DFT results

crystal	symmetry	case	expt.	functional	remark	result
triclinic V-Cr compound V2Cr13	P-1	-	-	DFT-r2SCAN	-	formation energy 0.01 eV/atom
orthorhombic ordered Sn0.875Ge0.125O2	Immm	H interstitial, at the allowed chemical potentials that minimize its formation energy	-	r²SCAN with HSE06 band edges	-	defect formation energy E^f for a mid-gap Fermi level -0.49 eV
cubic Mg2Pd6H (magnesium palladium hydride)	Fm-3m	-	-	DFT-r2SCAN	-	plasma frequency 5.24 eV; square root of the mean-square Fermi velocity 4.58 ×10⁵ m/s; bulk resistivity × electron mean free path 9.99 ×10⁻¹⁶ Ω m²
MgCuAl	Imma	-	-	WC	-	mean density of states in a window of roughly ±0.4 eV centred on EF 0.269 states/eV per atom
tetragonal BaSc2Bi2O (barium scandium bismuth oxide)	P4/mmm	-	-	r²SCAN+rVV10	-	spectral reflectance R(λ) at 450 nm 39 %; spectral reflectance R(λ) at 550 nm 37 %; spectral reflectance R(λ) at 633 nm 36 %; spectral reflectance R(λ) at 650 nm 35 %
8H-zinc sulfide	-	biaxially strained by -2.4% in the (10-10) plane	-	DFT-PBEsol	-	frequency of the lowest Γ-point optical mode (negative values denote imaginary frequencies) 31.52 cm⁻¹
tetragonal DyFe2B2 (dysprosium iron boride)	I4/mmm	-	-	DFT-r2SCAN	-	plasma frequency 3.56 eV; square root of the mean-square Fermi velocity 4.13 ×10⁵ m/s; bulk resistivity × electron mean free path 19.1 ×10⁻¹⁶ Ω m²; smallest principal plasma frequency 3.32 eV; highest plasma frequency ωp in any direction 4.00 eV; product of bulk resistivity and mean free path (ρ0λ) along the optimal axis 18.3 ×10⁻¹⁶ Ω m²
tetragonal Zr-Rh-Au-Zn compound ZrRhAuZn	I-4m2	-	-	DFT-r2SCAN	-	principal EFG component Vzz at the Zn site 0.60 ×10²¹ V/m²; (Vxx − Vyy)/Vzz at the Zn site 0.00; absolute value of eQV_zz/h at the zinc nucleus 1.78 MHz; Zn NQR frequency ν_NQR (highest line) 0.535 MHz
monoclinic YNbSe4 (yttrium niobium selenide)	C2/c	biaxially strained by -2% in the (010) plane	-	DFT-HSE06	-	cell volume per atom 24.1 Å^3/atom
amorphous Si4N2O5	-	H interstitial, site-to-site average	-	DFT-HSE06	this method failed its lab check in oxides; a learned potential made the glass; HSE06 spreads holes too much in silica; only 2 of 6 sites gave a value	effective correlation energy U for charge state 0 -1.92 eV
orthorhombic Ca-Mg-Ga compound Ca3Mg2Ga	Cmmm	-	-	DFT-r2SCAN	-	average net Bader charge per Ca atom 1.23 e; average net Bader charge per Mg atom -0.82 e; average net Bader charge per Ga atom -2.05 e
zinc-blende gallium arsenide	-	diffusion of interstitial B, -1 charge state	-	DFT-HSE06	-	migration barrier in all three dimensions 0.97 eV
orthorhombic O (oxygen)	Cmcm	P-1 starting geometry	-	r²SCAN+D3(BJ)	-	G_VRH 6.04 GPa; polycrystalline Young's modulus (Hill) 16.08 GPa; relative energy E_rel (reference: Cmcm structure) 0.00 meV per atom; ν (Hill average) 0.331
trigonal Y-Au-Ga compound Y2AuGa3	P3m1	-	-	DFT-r2SCAN	-	calculated band gap 0.00 eV
monoclinic Sn4As3Se	C2/m	-	-	r²SCAN+rVV10	-	density of states at the Fermi level with spin-orbit coupling 0.46 per eV per atom
orthorhombic Ca2AlTiO5 (calcium aluminum titanium oxide)	Ima2	-	-	DFT-r2SCAN	-	K0 145 GPa
tetragonal Ag2BeSnTe4 (silver beryllium tin telluride)	I-42m	-	-	r²SCAN + spin-orbit coupling	The undoped crystal's own electrons and holes change the coefficient by 10 μV/K or more up to 10²⁰ per cm³ at 300 K, up to 10²⁰ at 600 K and up to 10²¹ at 900 K, and the second set's often at heavier doping and lower temperature too. Those values, of which some even have their sign reversed, hang on the overlap, and on giving electrons and holes the same relaxation time. r2SCAN can close a real gap	Sa (undoped, 300 K) -18 uV/K; Sa (undoped, 600 K) -33 uV/K; Sa (undoped, 900 K) -36 uV/K; c-axis Seebeck coefficient αc (undoped, T = 300 K) 58 uV/K; c-axis Seebeck coefficient αc (undoped, T = 600 K) 103 uV/K; c-axis Seebeck coefficient αc (undoped, T = 900 K) 136 uV/K
hexagonal La-Pd compound La7Pd3	P63mc	-	band gap = 0 eV (a metal, no gap)	DFT-r2SCAN	-	calculated band gap 0.00 eV
cubic Mn-Ga compound MnGa4	Im-3m	biaxially strained by -1% in the (001) plane	-	HISS	-	magnetization M 0.00 μ_B/atom
orthorhombic HfSn3Zr4N2 (hafnium tin zirconium nitride)	Fmmm	-	-	DFT-HSE06	-	frequency of the lowest Γ-point optical mode (negative values denote imaginary frequencies) -70.53 cm⁻¹
tetragonal RbAgO (rubidium silver oxide)	I4/mmm	-	-	DFT-r2SCAN	-	vibrational free energy at 50 K 34 meV per atom; vibrational free energy at 100 K 27 meV per atom; vibrational free energy at 200 K 4 meV per atom; vibrational free energy at 298 K -31 meV per atom; vibrational free energy at 600 K -177 meV per atom; vibrational free energy at 1000 K -429 meV per atom
triclinic MnTaO4 (manganese tantalum oxide)	P-1	-	-	r²SCAN+U	-	second-order elastic constant C44 86.2 GPa; second-order elastic constant C55 85.4 GPa; second-order elastic constant C66 104 GPa; second-order elastic constant C14 -7.1 GPa; second-order elastic constant C15 -37.0 GPa; second-order elastic constant C16 -32.1 GPa
MgCdTeSe	Cc	at 300 K	-	r²SCAN+rVV10	-	single-grain lattice thermal conductivity κl (a axis, 100 nm grain) 2.3 W m⁻¹ K⁻¹; b-axis lattice thermal conductivity of a single 100 nm grain 2.0 W m⁻¹ K⁻¹; single-grain lattice thermal conductivity κl (c axis, 100 nm grain) 2.2 W m⁻¹ K⁻¹
rhombohedral Ti3Mo3Sb2 (titanium molybdenum antimonide)	R32	-	-	DFT-r2SCAN	-	Sb 5p electron count per atom (filled states) 3.5; normalized first moment of the occupied Sb 5p projected density of states about EF -4.40 eV
Y2CoF8	C2/m	-	-	r²SCAN+U	-	K0 89 GPa
orthorhombic CrOBr (chromium oxybromide)	Pmmn	-	-	r²SCAN+U+rVV10	-	shear modulus G 33.5 GPa; Young's modulus (Y) 81.8 GPa; Poisson's ratio (μ) 0.22; theoretical density 4.71 g cm⁻³; B 33.8 GPa; A^U 5.3
orthorhombic Ti3AlN (titanium aluminum nitride)	Cmcm	(130) surface plane	-	DFT (LDA)	-	work function φ 4.14 eV
rhombohedral Na3MnH6 (sodium manganese hydride)	R-3	-3.6% (11-20) biaxial strain, out-of-plane dimension fixed	-	CHGNet 0.3.0 (machine-learned potential)	without LO-TO splitting	highest-frequency Γ mode without LO–TO splitting 2025 cm⁻¹
tetragonal La-Ir-Zn-Al compound La2Ir3ZnAl4	P-4m2	-	-	DFT-r2SCAN	-	absorption cross section per unit volume of a small sphere in water from 400 to 700 nm 16 μm²/μm³; absorption cross section per unit volume of a small sphere in water from 700 to 1350 nm 5.6 μm²/μm³
monoclinic YCrO4F	C2/m	-	-	DFT-r2SCAN	-	energy above the convex hull 4 meV per atom; cohesive energy 5.70 eV/atom; theoretical density 3.56 g cm⁻³
C15H19AuClN3O	P-1	-	-	r²SCAN+rVV10	-	average Bader volume of N 11.2 Å3; average Bader volume of H 6.2 Å3; average Bader volume of Au 29.7 Å3; average Bader volume of C 9.0 Å3; average Bader volume of O 15.7 Å3; average Bader volume of Cl 32.5 Å3
trigonal CuScS2 (copper scandium sulfide)	P3m1	H interstitial	-	r²SCAN, against HSE06's band edges	-	defect donor level below the conduction band edge 0.73 eV; EA − EV 1.15 eV; trap depth of the deepest defect level, relative to the nearest band edge 0.73 eV; ΔE_form(H_i, q = +1) at the VBM 0.99 eV